Computed values

Task: estimate the HSE06 result for B₃ON₂F [P2₁, no. 4].
Answer: calculated direct gap E_g^dir 6.28 eV

Task: estimate the HSE06 result for TbCmV₂O₈ [I4̄m2, no. 119] (remark: 4f levels left out).
Answer: calculated direct gap E_g^dir 4.04 eV and calculated SOC-corrected band gap 3.40 eV

Task: estimate the HSE06 result for C₁₆H₁₇AlBrNS [P1̄, no. 2].
Answer: calculated direct gap E_g^dir 3.49 eV and calculated SOC-corrected band gap 3.44 eV

Q: What does r2SCAN give for NpLi₂F₈ [I4/mmm, no. 139]?
A: The calculated direct gap E_g^dir is 0.78 eV.

Q: What does HSE06 give for Bi4MnSi5O18 [Pm]?
A: The calculated direct gap E_g^dir is 2.66 eV, the calculated density is 5.55 g cm⁻³ and the E_compound − E_competing phases is 63 meV/atom.

Task: estimate the HSE06 result for Ga3AlN4 [I-42m].
Answer: calculated direct gap E_g^dir 3.62 eV and calculated SOC-corrected band gap 3.61 eV
As measured, Al0.25Ga0.75N (alloy, amorphous) has an optical gap of 4.1 eV (film, from transmission cutoff near 300 nm, UV-visible transmission). As measured, Ga3AlN4 (alloy, P63mc) has a band gap of 3.95 eV (film, 106 nm, 300 K, spectroscopic ellipsometry).

Task: estimate the r2SCAN+rVV10 result for HfGeS3 [R3c].
Answer: calculated direct gap E_g^dir 1.10 eV

Task: estimate the r2SCAN+U result for Mn₃Tl₂F₈ [C2/m, no. 12].
Answer: calculated direct gap E_g^dir 3.30 eV and calculated SOC-corrected band gap 3.01 eV

Q: What does HSE06 give for C₂₄H₃₀CdN₄O₁₀S₂ [C2, no. 5]?
A: The calculated direct gap E_g^dir is 5.14 eV and the calculated SOC-corrected band gap is 5.14 eV.

Task: estimate the r2SCAN result for ScAgTl₂F₆ [I4/m, no. 87].
Answer: calculated direct gap E_g^dir 3.17 eV and calculated SOC-corrected band gap 2.80 eV

Task: estimate the HSE06 result for Ra2Cu2PaSe5 [C2/m].
Answer: calculated direct gap E_g^dir 1.38 eV

Q: What does r2SCAN give for half-Heusler BiPdDy (remark: 4f levels left out)?
A: The calculated direct gap E_g^dir is 0.09 eV and the calculated SOC-corrected band gap is 0.00 eV.

Q: What does HSE06 give for Al₂AsP [I4̄2d, no. 122]?
A: The calculated direct gap E_g^dir is 2.15 eV and the calculated SOC-corrected band gap is 2.09 eV.

Task: estimate the GW (G₀W₀@r2SCAN) result for rock-salt CaTe [Fm3̄m, no. 225].
Answer: calculated direct gap E_g^dir 4.37 eV, spectral weight of the quasiparticle peak at the VBM 0.79, QP weight at the CBM 0.80, calculated SOC-corrected band gap 2.91 eV and calculated spin-orbit-corrected direct band-gap energy 4.14 eV
Measurements on it find an optical gap of 4.1 eV.

Q: What does GW (G₀W₀@HSE06) give for hexagonal TmH₃ [P3̄c1, no. 165] (remark: 4f levels left out)?
A: The calculated direct gap E_g^dir is 0.98 eV, the spectral weight of the quasiparticle peak at the VBM is 0.81 and the QP weight at the CBM is 0.83.

Q: What does HSE06 give for ScBi₃Se₆ [P2₁/m, no. 11]?
A: The calculated direct gap E_g^dir is 1.43 eV, the calculated SOC-corrected band gap is 0.55 eV and the calculated spin-orbit-corrected direct band-gap energy is 0.79 eV.

Task: estimate the HSE06 result for TaSbO₄ [Pna2₁, no. 33].
Answer: calculated direct gap E_g^dir 4.21 eV and calculated SOC-corrected band gap 4.16 eV
Experiment gives it a band gap of 3.7 eV (powder, diffuse reflectance).

Q: What does HSE06 give for C8H14N2O2 [P-1]?
A: The calculated direct gap E_g^dir is 4.30 eV and the calculated SOC-corrected band gap is 4.27 eV.

Task: estimate the HSE06 result for Ca[B(OH)4]2 [P-1].
Answer: calculated direct gap E_g^dir 7.83 eV and calculated SOC-corrected band gap 7.74 eV

Task: estimate the r2SCAN result for VNa₂OF₅ [P1, no. 1].
Answer: calculated direct gap E_g^dir 3.30 eV

Q: What does HSE06 give for SiTeS [C2/m]?
A: The calculated direct gap E_g^dir is 2.82 eV, the calculated density is 2.71 g cm⁻³ and the E_compound − E_competing phases is 22 meV/atom.

Task: estimate the HSE06 result for SrCa3Cu2O6 [Cm].
Answer: calculated direct gap E_g^dir 3.43 eV

Task: estimate the HSE06 result for calcite-type AlBO₃.
Answer: calculated direct gap E_g^dir 8.09 eV, calculated density 3.61 g cm⁻³ and E_compound − E_competing phases 26 meV/atom

Task: estimate the r2SCAN result for UNa₅O₆ [C2/m, no. 12].
Answer: calculated direct gap E_g^dir 0.11 eV and calculated SOC-corrected band gap 0.11 eV